Simulation summary

When GaP (F-43m) is measured, the volume is 20.24 Å³/atom (diffraction). Calculations on wurtzite GaP (P6$_{3}$mc, no. 186) with GFN1-xTB (tight binding) yield a volume of 23 Å³/atom.
Calculations on TaU$_{3}$Rb$_{2}$O$_{12}$ (C2/m, no. 12) with r2SCAN+U yield a volume of 18 Å³/atom.
Calculations on ScTi3Mn8 (R3m) with r²SCAN yield a volume of 15 Å³/atom.
Calculations on MoGeSi (I4mm, no. 107) with rev-vdW-DF2 yield a volume of 15 Å³/atom.
With r2SCAN+rVV10, we obtain for TaCrSe$_{5}$ (P2$_{1}$/m, no. 11) a volume of 22 Å³/atom.
Calculations on ordered Cd$_{0.25}$Mg$_{0.75}$O (R$\bar{3}$m, no. 166) with r²SCAN yield a volume of 10 Å³/atom.
With PBEsol, we obtain for W$_{7}$Hf$_{2}$ (P$\bar{3}$m1, no. 164) a volume of 16 Å³/atom.
With r²SCAN, we obtain for Sc$_{5}$CBi$_{2}$Sb (P4/mmm, no. 123) a volume of 23 Å³/atom.
With MACE-MPA-0 (machine-learned potential), we obtain for YCd$_{2}$SbO$_{6}$ (R3, no. 146) a volume of 14 Å³/atom.
Calculations on Ta$_{2}$NF$_{7}$ (C2/m, no. 12) with HSE06 yield a volume of 15 Å³/atom.
Calculations on Ni$_{2}$LaSr (Amm2, no. 38) with r²SCAN yield a volume of 25 Å³/atom.
Calculations on CeLa$_{2}$K$_{3}$O$_{6}$ (C2/m, no. 12) with r2SCAN+U yield a volume of 18 Å³/atom.
Calculations on Cu$_{2}$YDyO$_{2}$Se$_{2}$ (P4mm, no. 99) with r²SCAN yield a volume of 16 Å³/atom.
Calculations on AlNbNi$_{2}$ (Fm$\bar{3}$m, no. 225) with HSE06+D3 yield a volume of 13 Å³/atom.
With r2SCAN+rVV10, we obtain for Ac$_{2}$O$_{2}$Se (P6$_{3}$/mmc, no. 194) a volume of 23 Å³/atom.
In the lab, K2Th(AsO4)2 (P21/c) shows a volume of 15.03 Å³/atom (293 K, diffraction). With r²SCAN, we obtain for K2Th(AsO4)2 (P21/c) a volume of 15 Å³/atom.